Calculated properties

SnZrBa2O6 in #225, Pb(Sn), 1 of 4 replaced
functional: SOGGA
calculated largest Eg near the Fermi energy: 2.690 eV
calculated HOMO-LUMO energy gap ΔEHL: 2.690 eV
observed: undoped BaZr0.5Sn0.5O3 (alloy, Pm-3m): band gap 4.2 eV (UV-vis diffuse reflectance at room temperature)